Compound  Symmetry  System  Method  Remark  Result  experimental value
1T-PtS2  -  under biaxial strain of +3% in the (10-10) plane  HSE06+D3  -  lattice constant c 5.326 Å; density 7.353 g/cm³; mean distance to the nearest neighbour 2.366 Å; shortest distance from S to its first shell of neighbours 2.366 Å; longest distance from S to its first shell of neighbours 2.388 Å  unstrained PtS2 (CdI2 type (C6), P-3m1): a = 3.54, c = 5.02 Å; unstrained PtS2 (P-3m1): density 7.66 g/cm³ (298 K)
luzonite Cu3AsS4  -  Sn incorporated on the Cu sublattice (SnCu) (site 1 of 2), sublattice concentration 1/12  DFT (r2SCAN)  -  lattice constant c 10.91 Å; mean distance from the doped site to its 4 nearest neighbours 2.464 Å; change in volume per atom 4.271 %  -
RhPdAs  #129  -0.8% uniaxial strain parallel to [100]  DFT (r2SCAN)  -  lattice constant c 6.182 Å; density 10.15 g/cm³; mean distance to the nearest neighbour 2.411 Å; shortest distance from Pd to its first shell of neighbours 2.398 Å; longest distance from Pd to its first shell of neighbours 2.398 Å; mean transverse strain 0.281 %  -
TlFeF6  R-3  -  DFT (r2SCAN)  doubtful  lattice constant c 14.38 Å  -
rhombohedral perovskite LaCrO3  -  under biaxial strain of +3% in the (10-10) plane  DFT-PBEsol  -  lattice constant c 13.51 Å; density 6.818 g/cm³; mean distance to the nearest neighbour 2.059 Å; shortest distance from La to its first shell of neighbours 2.430 Å; longest distance from La to its first shell of neighbours 2.752 Å; strain normal to the (10-10) plane -3.480 %  unstrained LaCrO3 (Pnma): density 6.7 g/cm³; unstrained LaCrO3 (R-3c): a = 5.53, c = 13.354 Å (diffraction)
Sc2GaAlN4  #82  +3% uniaxial strain parallel to [110]  DFT (r2SCAN)  -  lattice constant c 8.901 Å; density 3.986 g/cm³; mean distance to the nearest neighbour 1.964 Å; shortest distance from Ga to its first shell of neighbours 1.975 Å; longest distance from Ga to its first shell of neighbours 1.980 Å; mean transverse strain -1.246 %  -
AuGaSe2  #84  under biaxial strain of -1% in the (110) plane  hybrid DFT (HSE06)  -  lattice constant c 6.332 Å; density 5.203 g/cm³; mean distance to the nearest neighbour 2.429 Å; shortest distance from Se to its first shell of neighbours 2.423 Å; longest distance from Se to its first shell of neighbours 2.443 Å  -
CuO  P42/mmc  Pb substituting for Cu, 25% Pb  DFT (r2SCAN)  -  lattice constant c 5.264 Å; mean distance from the doped site to its 4 nearest neighbours 2.447 Å; change in volume per atom 19.83 %  -
MgCN2  #166  under biaxial strain of +1% in the (11-20) plane  hybrid DFT (HSE06)  -  lattice constant c 14.24 Å; density 2.421 g/cm³; mean distance to the nearest neighbour 1.469 Å; shortest distance from Mg to its first shell of neighbours 2.206 Å; longest distance from Mg to its first shell of neighbours 2.228 Å; strain normal to the (11-20) plane -0.661 %  unstrained MgCN2 (R-3m): a = 3.273, c = 14.128 Å (powder X-ray diffraction)
C3H6N2S  #14  at 0.5 gigapascals  r2SCAN+D3(BJ)  doubtful: two programs disagree under rVV10  lattice constant c 10.87 Å  -
InH3  #71  -  r2SCAN+D3(BJ)  doubtful  lattice constant c 8.251 Å  -
NaAu3ZrTe4  #111  under biaxial strain of -3.6% in the (100) plane  hybrid DFT (HSE06)  -  lattice constant c 6.851 Å; density 7.562 g/cm³; mean distance to the nearest neighbour 2.767 Å; shortest distance from Zr to its first shell of neighbours 2.803 Å; longest distance from Zr to its first shell of neighbours 3.239 Å; strain normal to the (100) plane 3.829 %  -